formula, symmetry, case, theory, remark, result, expt.
MgAl2O4, R3m, -, HSE06, -, calculated Eg^dir 6.63 eV, -
Cu3Co4O7, P-3m1, -, r²SCAN+U, -, calculated Eg 1.2 eV, -
Mg3Zn2, Immm, -, r2SCAN, -, bulk modulus B0 52 GPa, -
Ag5Pb2O6, P-31m, "In dopant on a Pb site, 1 of 4 replaced", r2SCAN, -, density of electronic states g(E) within roughly 0.4 eV on either side of the Fermi level 0.064 states/eV per atom, -
non-crystalline As28Se72, -, -, r²SCAN+rVV10, a learned potential made the glass, volumetric mass density 4.329 g/cm³; Young's modulus (Y) 13.703 GPa; average atomic coordination 2.283; mean bond length ⟨d⟩ 2.408 angstrom; formation energy per atom (E_form) 0.003 eV/atom, -
CuFe2S4, R3m, -, r2SCAN, -, E(VB) − E(VB−1) in the spin channel of the valence-band maximum 0.00 eV, -
orthorhombic Rh2O3(100)/rhombohedral Ga2O3(01-12), -, -, r²SCAN+rVV10, -, interface separation energy 3.58 J m-2; shortest interatomic distance across the interface 1.95 angstrom; interface dipole -0.380 eV, -
Nb2Pd9Sb, P4/mmm, -, r2SCAN, -, reflectance at a wavelength of 450 nm 57 %; reflectance at a wavelength of 550 nm 61 %; reflectance at a wavelength of 633 nm 62 %; reflectance at a wavelength of 650 nm 61 %, -
Ti2VIn, P4/mmm, -, r2SCAN, -, mean atoms-in-molecules (AIM) charge on Ti 0.72 e; mean atoms-in-molecules (AIM) charge on V -0.41 e; mean atoms-in-molecules (AIM) charge on In -1.03 e, -
Zr3Pd4Bi4, I-42m, -, r2SCAN, -, bulk modulus B0 100 GPa, -
Lu2Ge2O7, P-1, "Ge vacancy, site 2i at 0.3 0.33 0.73", r²SCAN with HSE06 band edges, further charges may be stable, ZPL position for electron capture by a center of charge 0 2.73 eV; classical barrier height Eb for radiationless electron capture at defect charge 0 0.01 eV, -
Y3InO6, R-3, "O self-interstitial, optimal growth conditions for forming the defect", r²SCAN with HSE06 band edges, -, defect formation energy at mid-gap 1.55 eV, -
SrLaON, R3m, -, r2SCAN, -, magnitude of the La quadrupole coupling constant 41.0 MHz; highest nuclear quadrupole resonance frequency of lanthanum 8.79 MHz; O-site Vzz -0.53 ×10²¹ V/m²; oxygen electric field gradient (EFG) asymmetry parameter 0.00; magnitude of the O quadrupole coupling constant 0.325 MHz; highest nuclear quadrupole resonance frequency of oxygen 0.098 MHz, -
Zn3GaRhO6, R3m, -, r2SCAN, -, conduction-band effective mass parallel to the ab plane 0.32 mₑ; electron m* (∥ c) 0.43 mₑ, -
Fe2RuAl2Si3, P-1, -, r2SCAN, -, ρ_calc 5.74 g/cm³; formation energy with respect to competing phases 77 meV per atom; energy of cohesion 4.99 eV/atom, -
Ta2MoSi6, C222, -, r2SCAN, -, volume-normalized absorption cross section of a small nanosphere in water (400–700 nm) 6.5 μm²/μm³; volume-normalized absorption cross section of a small nanosphere in water (700–1350 nm) 3.0 μm²/μm³, -
hexagonal LaBr3, P63/m, -, HSEsol, -, calculated Eg 4.6 eV, "optical gap 5.4 eV (10 K, synchrotron luminescence excitation spectra)"
La10Sn3Te3, P-62m, -, r2SCAN, -, ΔHf -1.1 eV/atom, -
SrSeO4, I41/amd, -, r2SCAN, -, ΔHf -1.8 eV/atom, SrSeO4 (P21/c): formation enthalpy -1143 kJ/mol (298 K)
LaCrN2H, P4/mmm, -, r2SCAN, -, average volume per atom 11 Å³ per atom, -
VRu, Cmmm, -, PBEsol, -, average volume per atom 13 Å³ per atom, VRu (Pm-3m): volume 13.50 Å³/atom (diffraction)
Sc2Mg2Ti, I4/mmm, -, r2SCAN, -, CIE L* 83; CIELAB a* -2; CIELAB yellow-blue coordinate b* 7; C* 8, -
Ce2ThPu3P6, C2/m, -, r2SCAN, -, energy above hull (E_hull) 0.0 meV per atom; energy of cohesion 5.32 eV/atom; ρ_calc 8.07 g/cm³, -
TaPd2, Immm, -, r2SCAN, -, modulus of rigidity 78 GPa; Young's modulus (Y) 210 GPa, -